{"formula": "RhIn2", "sg": "I4/mcm", "xc": "BEEF-vdW", "volume [Å³ per atom]": 21.0}
{"formula": "ZnYPd2", "sg": "P4/mmm, No. 123", "xc": "LDA", "volume [Å³ per atom]": 16.7}
{"formula": "Nb", "case": "under biaxial strain of -1.6% in the (110) plane", "measured": "unstrained Nb (Im-3m): volume 18.56 Å³/atom (diffraction)", "xc": "rev-vdW-DF2", "volume [Å³ per atom]": 17.9}
{"formula": "NaGaSnS4", "sg": "I-4, No. 82", "xc": "PBEsol", "volume [Å³ per atom]": 25.5}